r2SCAN+rVV10 with HSE06 band edges predicts that TiO2(100) (P4_2/mnm) with a tetragonal ZnSb2O6(100) overlayer has a hole barrier from ZnSb2O6 into TiO2 of -0.604 eV and an electron barrier from TiO2 into ZnSb2O6 of -1.17 eV.

DFT (r2SCAN) predicts that KYbP2O7·2H2O in P21/c has an energy above the convex hull of 16 meV/atom, a cohesive energy Ec of 4.80 eV per atom, a calculated density of 3.51 g/cm^3 and a formation energy with SOC of -2.186 eV per atom.

DFT (r2SCAN) predicts that ZrRuIr2 in P4/mmm has a 400–700 nm absorption cross section per volume of a sphere in water in the small-particle limit of 12 μm²/μm³ and a 700–1350 nm absorption cross section per volume of a sphere in water in the small-particle limit of 3.7 μm²/μm³.

derived from AFQMC on cohesion (with the RPA's size correction) predicts that Mg2ZnO3 in Immm has a correlation contribution to E_coh of 1.57 eV per atom.

r2SCAN+U+rVV10 predicts that CrCdCsCl6 in P312 has a chlorine 3p occupation number per atom of 5.6 and an occupied Cl 3p band centre relative to the VBM of -1.48 eV.

r2SCAN+rVV10 predicts that C16H16ClNO2S in P-1 has a magnitude of the S quadrupole coupling constant of 2.45 MHz, a S NQR frequency ν_NQR (highest line) of 1.23 MHz, a zz component of the Cl electric-field-gradient tensor in its principal axis system of 34.5 ×10²¹ V/m², an asymmetry parameter of the electric field gradient at Cl of 0.05, a magnitude of the Cl quadrupole coupling constant of 68.1 MHz and a Cl NQR frequency ν_NQR (highest line) of 34.1 MHz.

PET-OMAD-S (machine-learned potential) gives Pd4Zr3Sb4 in I-42m a polycrystalline shear modulus in the Voigt-Reuss-Hill approximation of 40.15 GPa, a modulus of elasticity (Hill average) of 106.8 GPa, a C11 of 146.4 GPa, a C12 of 82.51 GPa, a C13 of 83.05 GPa and a C33 of 149.1 GPa.

HSE06 with spin–orbit coupling predicts that Au7Rb3 in Cmmm has a conductivity-to-relaxation-time ratio (undoped, c direction, 300 K) of 370 ×10¹⁸ per Ω m s, a conductivity-to-relaxation-time ratio (undoped, c direction, 600 K) of 370 ×10¹⁸ per Ω m s and a conductivity-to-relaxation-time ratio (undoped, c direction, 900 K) of 360 ×10¹⁸ per Ω m s.

PBEsol+DMFT predicts that Mn4Ni5 in I4/mmm (+1.5% biaxial strain in the (001) plane) (remark: not the ground state) has a maximum long-time d-shell magnetic moment in the paramagnetic phase of 3.268 μ_B and a max. d-shell μ_inst of 3.493 μ_B.

r2SCAN+U gives Fr2AgPuBr6 in Fm-3m an energy above the convex hull of 0.0 meV/atom and a calculated density of 5.66 g/cm^3.

DFT (r2SCAN) predicts that Tl2Rh3S2 in R-3m has a K0 of 94 GPa.

DFT (r2SCAN) gives AlNi4Si in Pmc2_1 a plasma frequency of 2.83 eV, a root-mean-square Fermi velocity of 3.09 ×10⁵ m/s, a bulk resistivity × electron mean free path of 20.6 ×10⁻¹⁶ Ω m², a minimum plasma frequency of 2.36 eV, a maximum plasma frequency of 3.54 eV and a figure of merit ρλ along the optimal transport axis of 13.4 ×10⁻¹⁶ Ω m².

DFT (r2SCAN) gives CeSr3Na2O6 in C2/m an Eg (r2SCAN, no SOC) of 2.57 eV.

DFT (r2SCAN) gives W5B2C4 in P63/mmc a total magnetic moment per atom of 0.00 μ_B/atom.

DFT (LDA) gives MoP2 in Cmc2_1 (-2% biaxial strain in the (100) plane) a calculated band gap of 0.00 eV. Measurements on unstrained MoP2 (orthorhombic Cmc21) find a band gap of 0 eV (metallic, no gap).

DFT (r2SCAN) gives the double perovskite WFeSr2O6(11-2) surface a surface energy of 1.10 J/m^2.